Calculations on LaY2Co4Sn2 (space group C2/m) with DFT-PBEsol yield a mean atomic volume of 19.1 Å^3/atom.
With r2SCAN+rVV10, we obtain for CaHI (calcium hydride iodide) (space group P4/nmm) a single-crystal elastic constant C11 of 78.6 GPa, a single-crystal elastic constant C12 of 10.6 GPa, a single-crystal elastic constant C13 of 13.0 GPa, a single-crystal elastic constant C33 of 23.7 GPa, a single-crystal elastic constant C44 of 12.9 GPa and a single-crystal elastic constant C66 of 22.5 GPa.
With DFT (r2SCAN), we obtain for SrAg2GeS4 (space group I222) a ratio of bulk to shear moduli (K/G) of 2.61, a longitudinal wave velocity of 3.95 km/s, a transverse wave speed c_T of 1.99 km/s, a v_m of 2.23 km/s, a θ_D of 235 K and a κ_ph,min of 0.55 W/m-K.
Experiment gives P2O5 (amorphous) an optical gap of 8.6 eV (UV absorption edge). Calculations on P2O5 (phosphorus pentoxide) (space group C2/c) with an optimally tuned hybrid yield a theoretical E_gap of 8.59 eV.
Calculations on the (010) surface of beta′-molybdenum trioxide (terminated by 2 O, with Mo2O3 beneath) with DFT (r2SCAN) yield a perpendicular relaxation of the outermost oxygen atoms away from the slab's central plane of 0.23 Å.
With DFT (r2SCAN), we obtain for B20 PtAl (space group P213) a mean atomic volume of 14.5 Å^3/atom.
Calculations on Ba2SiAsP (space group Pmmn) with r2SCAN+rVV10 yield a formation energy from the elements of -1.00 eV per atom.
Calculations on NaAlP2Se3S3 (space group P1) with PET-OMat-S+D3(BJ) (machine-learned potential) yield a lowest ω_opt(Γ) (< 0 if imaginary) of 63.72 cm⁻¹.
Experimentally, unstrained ZnSe (F-43m) has an electronic permittivity of 5.9. Experimentally, unstrained ZnSe (cubic, F-43m) has a refractive index of 2.6 (single crystal, at 633 nm). With LDA+U, we obtain for zinc-blende ZnSe (uniaxial [110] strain of +2.25%) a lowest ω_opt(Γ) (< 0 if imaginary) of 214.8 cm⁻¹, an average electronic part of the relative permittivity of 6.999 and a directionally averaged long-wavelength refractive index of 2.646.
Calculations on the (10-14) surface of CsNdTe2 (space group R-3m) with DFT (r2SCAN) yield a γ_surf of 0.26 J m-2.
With DFT (r2SCAN), we obtain for LaPdCuP2 (space group I-4m2) an Im ε_inter at ħω = 3 eV of 13 and an Im ε_inter at ħω = 5 eV of 7.9.
Calculations on VRhAl5 (space group P4/mmm) with DFT (r2SCAN) yield a first-neighbor distance r(Rh–Al) of 2.49 Å, a minimum Al–Al interatomic distance of 2.75 Å and a first-neighbor distance r(V–Al) of 2.75 Å.
With DFT (r2SCAN), we obtain for MnPt6Ag (space group P4/mmm) a magnitude of the spin contribution to the manganese magnetic moment in the presence of SOC of 4.03 Bohr magnetons.
With hybrid DFT (HSE06), we obtain for Zr2GeC MAX phase (space group P63/mmc) (+0.75% biaxial strain in the (0001) plane) a mean atomic volume of 16.5 Å^3/atom.
Calculations on scheelite-type cesium pertechnetate (space group I41/a) with DFT (r2SCAN) yield a 5p orbital population per Cs atom (occupied states) of 6.0, a centre of gravity of the occupied Cs 5p states with respect to the top of the valence band of -4.94 eV, a 4d orbital population per Tc atom (occupied states) of 4.2, a centre of gravity of the occupied Tc 4d states with respect to the top of the valence band of -3.75 eV, a 2p orbital population per O atom (occupied states) of 4.7 and a centre of gravity of the occupied O 2p states with respect to the top of the valence band of -1.43 eV.
Calculations on Ag4SF4 (space group C2/m) with DFT (r2SCAN) yield a partial DOS of Ag 4d states at E_F per eV and Ag atom of 0.47, a partial DOS of S 3p states at E_F per eV and S atom of 1.13 and a partial DOS of F 2p states at E_F per eV and F atom of 0.18.